Computed values

According to r²SCAN, disilver telluride (Pmmn, orthorhombic) has a ΔE<sub>f</sub> of -0.09 eV per atom. Experimentally, Ag2Te (P21/c) has a formation enthalpy of -37.24 kJ/mol.
At the PET-OMAD-S (machine-learned potential) level, YPtAu<sub>2</sub> (P4/mmm, tetragonal) shows a volume of 18.2 A^3/atom.
At the r2SCAN+rVV10 level, Au<sub>2</sub>RuSe<sub>3</sub> (Pm, monoclinic) shows a largest site-resolved magnetic moment of 0.15 Bohr magnetons, a magnetisation μ<sub>0M</sub> of 0.00 T, an absolute spin polarisation at the Fermi level of 7 % and a lowest energy among non-FM spin configurations, referenced to FM of 4 meV per magnetic atom.
According to r²SCAN, LaAu<sub>5</sub>Ga<sub>2</sub> (Immm, orthorhombic) has a magnitude of e²qQ/h at the Ga site of 29.0 MHz and a highest Ga NQR frequency of 14.9 MHz.
At the r²SCAN level, RhSbAs (P21/c) (remark: without LO-TO splitting) shows a highest optical phonon frequency at Γ of 273 cm^-1.
According to r2SCAN+rVV10 and r2SCAN, BaAu<sub>2</sub>GeSe<sub>2</sub>S<sub>2</sub> (C2, monoclinic) has a maximum longitudinal piezoelectric modulus e of 0.18 C m⁻², a highest longitudinal piezoelectric charge constant d of 11.5 pC/N, a maximum shear piezoelectric coefficient d of 16.2 pC/N, an unsigned hydrostatic piezo coefficient d<sub>h</sub> of 3.4 pC/N, an effective g<sub>33</sub> along the optimum direction of 91.7 mV m/N and a square of the maximum thickness-mode electromechanical coupling factor of 0.7 %.
At the r2SCAN+rVV10 level, RbGeP (Cm, monoclinic) shows an energy above hull (E<sub>hull</sub>) of 112 meV atom⁻¹, an atomization energy per atom of 3.11 eV per atom and a crystal density of 2.79 g/cm^3.
At the LDA level, Si<sub>3</sub>C (C2/m, monoclinic) (biaxially strained by -1.5% in the (001) plane) shows a volume of 14.3 A^3/atom.
According to r2SCAN shifted to the HSE06 gap, K3DySi2O7 (P63/mcm) (remark: 4f levels left out) has an absorption threshold for vertical transitions at α = 1 μm⁻¹ of 6.35 eV, a calculated blueshift of the absorption onset from the bandgap of 1.03 eV, an absorption threshold for vertical transitions at α = 10 μm⁻¹ of 7.22 eV, a direct absorption coefficient at 589 nm of 0.00 per μm and an ideal solar conversion efficiency of a 0.5 micron thick PV cell without phonon-assisted absorption of 0.0 %.
According to r²SCAN, PtZn<sub>2</sub>Ga (P6<sub>3</sub>/mmc, hexagonal) has a mean Bader basin volume V<sub>Bader</sub> of Pt of 21.9 Å³, a mean Bader basin volume V<sub>Bader</sub> of Zn of 13.3 Å³ and a mean Bader basin volume V<sub>Bader</sub> of Ga of 14.1 Å³.
At the r2SCAN+U level, Ba<sub>5</sub>Mn<sub>5</sub>O<sub>14</sub> (Ama2, orthorhombic) shows a magnetic moment of 0.00 μB per atom.
According to r²SCAN, VSn<sub>4</sub> (Im-3m, cubic) has an imaginary part of the interband dielectric function at 3 eV of 20 and an imaginary part of the interband dielectric function at 5 eV of 5.3.
At the r2SCAN+rVV10 level, Bi(HSeO<sub>3</sub>)(SeO<sub>3</sub>) (Cmc2<sub>1</sub>, orthorhombic) shows a ΔE<sub>f</sub> of -1.00 eV per atom.
At the HSE06 level, NaTl<sub>2</sub>SbO<sub>6</sub> (R3, rhombohedral) shows a calculated electronic band gap of 1.73 eV.
At the PBEsol level, the (100) surface plane of MnAuAg (I4mm, tetragonal) (6.6 Å thick film) shows a calculated electronic band gap of 0.00 eV.
At the HSE06 level, La5V3O7S6 (Pmmn) shows a calculated electronic band gap of 0.00 eV.
At the r²SCAN level, RhPt<sub>9</sub>Ga<sub>2</sub> (P4/mmm, tetragonal) shows a Rh 4d orbital occupancy per atom of 8.2, an occupied Rh 4d band center relative to the Fermi level of -2.67 eV, a Pt 5d orbital occupancy per atom of 8.9, an occupied Pt 5d band center relative to the Fermi level of -3.56 eV, a Ga 4s orbital occupancy per atom of 1.2 and an occupied Ga 4s band center relative to the Fermi level of -7.40 eV.
At the r²SCAN level, Ca<sub>3</sub>Pd<sub>2</sub>Si<sub>4</sub> (C2/m, monoclinic) shows a ΔE<sub>f</sub> of -0.67 eV per atom.
According to r²SCAN, SrMgIn<sub>2</sub>Al (I-4m2, tetragonal) has a mean Bader basin volume V<sub>Bader</sub> of Sr of 21.5 Å³, a mean Bader basin volume V<sub>Bader</sub> of Mg of 8.1 Å³, a mean Bader basin volume V<sub>Bader</sub> of In of 39.5 Å³ and a mean Bader basin volume V<sub>Bader</sub> of Al of 22.8 Å³.
According to optPBE-vdW, NaCl-type gallium monotelluride has a volume of 26.6 A^3/atom. Experiment gives GaTe (C2/m) a volume of 29.94 Å³/atom (diffraction).
At the r²SCAN level, Sc₂HfNbO (P4/mmm) shows an O 2p orbital occupancy per atom of 4.9 and an occupied O 2p band center relative to the Fermi level of -6.67 eV.
At the PBEsol level, Ge<sub>4</sub>SSe<sub>2</sub>Te (P2/m, monoclinic) shows a G<sub>VRH</sub> of 46.90 GPa, a Hill-averaged Young's modulus of 113.1 GPa, a polycrystalline Poisson's ratio ν (Hill average) of 0.206, a v<sub>L</sub> (polycrystal) of 4.695 km s⁻¹, a transverse sound velocity v<sub>t</sub> of the polycrystalline aggregate of 2.857 km s⁻¹ and a θ<sub>D</sub> from elastic constants of 335.5 K.
At the r²SCAN level, Y3Mg2Sb3O14 (R-3m) shows a calculated lowest direct energy gap with spin–orbit effects of 3.90 eV.
According to rev-vdW-DF2, In<sub>2</sub>Sb (P6<sub>3</sub>/mmc, hexagonal) has a volume of 28.3 A^3/atom.
According to r²SCAN, RbAg<sub>5</sub>F<sub>8</sub> (C2/m, monoclinic) has a ħω_p of 0.61 eV, a Fermi velocity v<sub>F</sub> (rms) of 0.73 ×10⁵ m/s, a product of electrical resistivity ρ and carrier mean free path λ of 117 ×10⁻¹⁶ Ω m², a lowest plasma frequency ω<sub>p</sub> of 0.10 eV, a maximum plasma frequency of 1.01 eV and a ρλ along the most favorable axis of 43.7 ×10⁻¹⁶ Ω m².
According to r2SCAN+rVV10, a-Ti<sub>0.67</sub>Nb<sub>0.27</sub>Ta<sub>0.06</sub>O<sub>2.165</sub> (remark: a learned potential made the glass) has an average Born effective charge of Nb of 6.33 e, an average Born effective charge of O of -2.62 e, an average Born effective charge of Ta of 6.74 e and an average Born effective charge of Ti of 5.33 e.
At the r2SCAN shifted to the HSE06 gap level, Li<sub>3</sub>AgPu<sub>2</sub>S<sub>6</sub> (C2/m, monoclinic) shows a calculated blueshift of the absorption onset from the bandgap of 0.31 eV, an absorption threshold for vertical transitions at α = 10 μm⁻¹ of 1.46 eV, a direct absorption coefficient at 589 nm of 23 per μm and an ideal solar conversion efficiency of a 0.5 micron thick PV cell without phonon-assisted absorption of 23.8 %.
According to r²SCAN, GdAl2Si2 (P-3m1) has a bulk elastic modulus of 81 GPa.
According to HSE06+SOC, HgCd<sub>2</sub>O<sub>3</sub> (R-3m, rhombohedral) has a Seebeck coefficient at zero doping and T = 900 K of -460 μV/K.
At the r²SCAN level, Ba<sub>2</sub>SrAl<sub>2</sub>Ge<sub>2</sub> (Immm, orthorhombic) shows an absorptive part ε<sub>2</sub> of the interband dielectric function averaged from 800 to 2500 nm of 10.
At the r2SCAN+rVV10 level, the Al(111)/Ta<sub>2</sub>Ni(110) interface shows a work of separation W<sub>sep</sub> of 5.09 J m⁻², a shortest nearest-neighbour distance across the interface of 2.36 Å and a contact potential of -0.239 eV.
At the r²SCAN level, Pt<sub>5</sub>Ag (P4/mmm, tetragonal) shows a smallest silver–silver separation d<sub>min</sub> of 2.78 Å and a smallest platinum–platinum separation d<sub>min</sub> of 2.78 Å.